First-principles data

Fe2MoAl (space group Fm-3m, cubic) was studied in r2SCAN, where its convex hull distance ΔE_hull equals 99 meV per atom, its cohesive energy per atom equals 4.75 eV atom⁻¹, its DOS at the Fermi level equals 0.54 per eV per atom, its band value of the electronic specific heat coefficient equals 5.08 mJ/(mol K²) and its ρ_calc equals 7.51 g/cc.

Within r2SCAN, Sc3Mn7B2 (space group R-3m, rhombohedral) is found to have a convex hull distance ΔE_hull of 72 meV per atom, a cohesive energy per atom of 4.15 eV atom⁻¹, a DOS at the Fermi level of 0.61 per eV per atom, a band value of the electronic specific heat coefficient of 17.2 mJ/(mol K²) and a ρ_calc of 5.41 g/cc.

Within r2SCAN, HfV2Pd9 (space group I4/mmm, tetragonal) is found to have a convex hull distance ΔE_hull of 24 meV per atom, a cohesive energy per atom of 4.84 eV atom⁻¹, a DOS at the Fermi level of 0.35 per eV per atom, a band value of the electronic specific heat coefficient of 10.0 mJ/(mol K²), a ρ_calc of 11.4 g/cc and a formation energy E_f calculated with spin–orbit coupling (SOC) of -0.453 eV atom⁻¹.

Fr2TlAgI6 (space group Fm-3m) was studied in r2SCAN+rVV10, where its convex hull distance ΔE_hull equals 9 meV per atom, its DOS at the Fermi level equals 0.28 per eV per atom, its band value of the electronic specific heat coefficient equals 6.7 mJ/(mol K²), its ρ_calc equals 5.99 g/cc and its formation energy E_f calculated with spin–orbit coupling (SOC) equals -0.906 eV atom⁻¹.

Within r2SCAN, Ag3BiF8 (space group P2) is found to have a convex hull distance ΔE_hull of 123 meV per atom, a cohesive energy per atom of 3.10 eV atom⁻¹, a DOS at the Fermi level of 0.06 per eV per atom, a band value of the electronic specific heat coefficient of 1.6 mJ/(mol K²), a ρ_calc of 5.11 g/cc and a formation energy E_f calculated with spin–orbit coupling (SOC) of -1.564 eV atom⁻¹.

Cu11Ga (space group Cmmm) was studied in r2SCAN, where its convex hull distance ΔE_hull equals 4 meV per atom, its cohesive energy per atom equals 3.84 eV atom⁻¹, its DOS at the Fermi level equals 0.30 per eV per atom, its band value of the electronic specific heat coefficient equals 8.6 mJ/(mol K²) and its ρ_calc equals 9.11 g/cc.

Ca5Mg3 (space group I4/mcm) was studied in r2SCAN, where its convex hull distance ΔE_hull equals 54 meV per atom, its cohesive energy per atom equals 1.96 eV atom⁻¹, its DOS at the Fermi level equals 0.90 per eV per atom, its band value of the electronic specific heat coefficient equals 17.04 mJ/(mol K²) and its ρ_calc equals 1.60 g/cc.

Cu5AuGe (space group Cmmm) was studied in r2SCAN, where its convex hull distance ΔE_hull equals 103 meV per atom, its cohesive energy per atom equals 3.75 eV atom⁻¹, its DOS at the Fermi level equals 0.36 per eV per atom, its band value of the electronic specific heat coefficient equals 5.95 mJ/(mol K²), its ρ_calc equals 9.97 g/cc and its formation energy E_f calculated with spin–orbit coupling (SOC) equals 0.074 eV atom⁻¹.

In experiments on Nb3Sn (Pm-3n), the Sommerfeld coefficient is 54 mJ/(mol K²) (0 K, sintered powder, in 52 kG field) and the density is 8.92 g/cm³ (Cr3Si type, from X-ray cell, X-ray density). In experiments on NbSn0.3333 (alloy, Pm-3n), the formation enthalpy is -21.59 kJ/mol (298 K, Knudsen effusion mass spectrometry at high temperature). A15 Nb3Sn (space group Pm-3n) was studied in r2SCAN, where its convex hull distance ΔE_hull equals 0.0 meV per atom, its cohesive energy per atom equals 5.87 eV atom⁻¹, its DOS at the Fermi level equals 1.38 per eV per atom, its band value of the electronic specific heat coefficient equals 13.00 mJ/(mol K²), its ρ_calc equals 8.84 g/cc and its formation energy E_f calculated with spin–orbit coupling (SOC) equals -0.227 eV atom⁻¹.

ZrTa2Ir2Ga2 (space group R-3m, rhombohedral) was studied in r2SCAN, where its convex hull distance ΔE_hull equals 79 meV per atom, its cohesive energy per atom equals 6.57 eV atom⁻¹, its DOS at the Fermi level equals 0.20 per eV per atom, its band value of the electronic specific heat coefficient equals 3.29 mJ/(mol K²), its ρ_calc equals 12.75 g/cc and its formation energy E_f calculated with spin–orbit coupling (SOC) equals -0.646 eV atom⁻¹.

Within r2SCAN, Ag2Zn3Ga2 (space group C2/m, monoclinic) is found to have a convex hull distance ΔE_hull of 88 meV per atom, a cohesive energy per atom of 2.21 eV atom⁻¹, a DOS at the Fermi level of 0.29 per eV per atom, a band value of the electronic specific heat coefficient of 4.83 mJ/(mol K²) and a ρ_calc of 8.13 g/cc.

Within r2SCAN, AgAu6Zn2 (space group C2/m, monoclinic) is found to have a convex hull distance ΔE_hull of 26 meV per atom, a cohesive energy per atom of 3.05 eV atom⁻¹, a DOS at the Fermi level of 0.26 per eV per atom, a band value of the electronic specific heat coefficient of 5.58 mJ/(mol K²), a ρ_calc of 15.62 g/cc and a formation energy E_f calculated with spin–orbit coupling (SOC) of -0.122 eV atom⁻¹.

La5Ni6Al11 (space group Cmmm, orthorhombic) was studied in r2SCAN, where its convex hull distance ΔE_hull equals 65 meV per atom, its cohesive energy per atom equals 4.52 eV atom⁻¹, its DOS at the Fermi level equals 0.37 per eV per atom, its band value of the electronic specific heat coefficient equals 19.4 mJ/(mol K²) and its ρ_calc equals 5.44 g/cc.

Within r2SCAN+rVV10, Ba10In2N3 (space group C2/m, monoclinic) is found to have a convex hull distance ΔE_hull of 38 meV per atom, a cohesive energy per atom of 3.32 eV atom⁻¹, a DOS at the Fermi level of 0.35 per eV per atom, a band value of the electronic specific heat coefficient of 12.4 mJ/(mol K²) and a ρ_calc of 5.15 g/cc.

Within r2SCAN, CaYRh2In4 (space group Amm2, orthorhombic) is found to have a convex hull distance ΔE_hull of 4 meV per atom, a cohesive energy per atom of 4.01 eV atom⁻¹, a DOS at the Fermi level of 0.48 per eV per atom, a band value of the electronic specific heat coefficient of 9.04 mJ/(mol K²) and a ρ_calc of 7.54 g/cc.

Within r2SCAN, SrFeCoSi2 (space group I-4m2, tetragonal) is found to have a convex hull distance ΔE_hull of 108 meV per atom, a cohesive energy per atom of 4.45 eV atom⁻¹, a DOS at the Fermi level of 0.41 per eV per atom, a band value of the electronic specific heat coefficient of 4.85 mJ/(mol K²) and a ρ_calc of 5.05 g/cc.

CaNiAl5 (space group P4/mmm) was studied in r2SCAN, where its convex hull distance ΔE_hull equals 77 meV per atom, its cohesive energy per atom equals 3.85 eV atom⁻¹, its DOS at the Fermi level equals 0.27 per eV per atom, its band value of the electronic specific heat coefficient equals 4.48 mJ/(mol K²) and its ρ_calc equals 3.21 g/cc.

LaRhGa2 (space group Cmcm, orthorhombic) was studied in r2SCAN, where its convex hull distance ΔE_hull equals 56 meV per atom, its cohesive energy per atom equals 4.58 eV atom⁻¹, its DOS at the Fermi level equals 0.51 per eV per atom, its band value of the electronic specific heat coefficient equals 4.84 mJ/(mol K²) and its ρ_calc equals 7.88 g/cc.

In5Ga2Bi4 (space group P-1, triclinic) was studied in r2SCAN+rVV10, where its convex hull distance ΔE_hull equals 95 meV per atom, its cohesive energy per atom equals 2.61 eV atom⁻¹, its DOS at the Fermi level equals 0.32 per eV per atom, its band value of the electronic specific heat coefficient equals 8.4 mJ/(mol K²), its ρ_calc equals 8.25 g/cc and its formation energy E_f calculated with spin–orbit coupling (SOC) equals 0.064 eV atom⁻¹.

Within r2SCAN, Mg2NiZn3 (space group R-3m, rhombohedral) is found to have a convex hull distance ΔE_hull of 0.0 meV per atom, a cohesive energy per atom of 2.33 eV atom⁻¹, a DOS at the Fermi level of 0.29 per eV per atom, a band value of the electronic specific heat coefficient of 4.14 mJ/(mol K²) and a ρ_calc of 5.62 g/cc.

Cs3Ag2CaCl9 (space group P-3m1) was studied in r2SCAN+rVV10, where its convex hull distance ΔE_hull equals 40 meV per atom, its cohesive energy per atom equals 3.31 eV atom⁻¹, its DOS at the Fermi level equals 0.31 per eV per atom, its band value of the electronic specific heat coefficient equals 10.9 mJ/(mol K²) and its ρ_calc equals 3.84 g/cc.

Within r2SCAN, Sc2Rh6P (space group Fm-3m, cubic) is found to have a convex hull distance ΔE_hull of 0.0 meV per atom, a cohesive energy per atom of 5.76 eV atom⁻¹, a DOS at the Fermi level of 0.79 per eV per atom, a band value of the electronic specific heat coefficient of 16.83 mJ/(mol K²) and a ρ_calc of 8.96 g/cc.

Within r2SCAN, Sc2MgSb2 (space group P4/mbm, tetragonal) is found to have a convex hull distance ΔE_hull of 112 meV per atom, a cohesive energy per atom of 3.76 eV atom⁻¹, a DOS at the Fermi level of 0.23 per eV per atom, a band value of the electronic specific heat coefficient of 2.70 mJ/(mol K²), a ρ_calc of 5.05 g/cc and a formation energy E_f calculated with spin–orbit coupling (SOC) of -0.784 eV atom⁻¹.

Na3CrV3S8 (space group R3m, rhombohedral) was studied in r2SCAN, where its convex hull distance ΔE_hull equals 12 meV per atom, its cohesive energy per atom equals 4.21 eV atom⁻¹, its DOS at the Fermi level equals 0.24 per eV per atom, its band value of the electronic specific heat coefficient equals 8.4 mJ/(mol K²) and its ρ_calc equals 3.15 g/cc.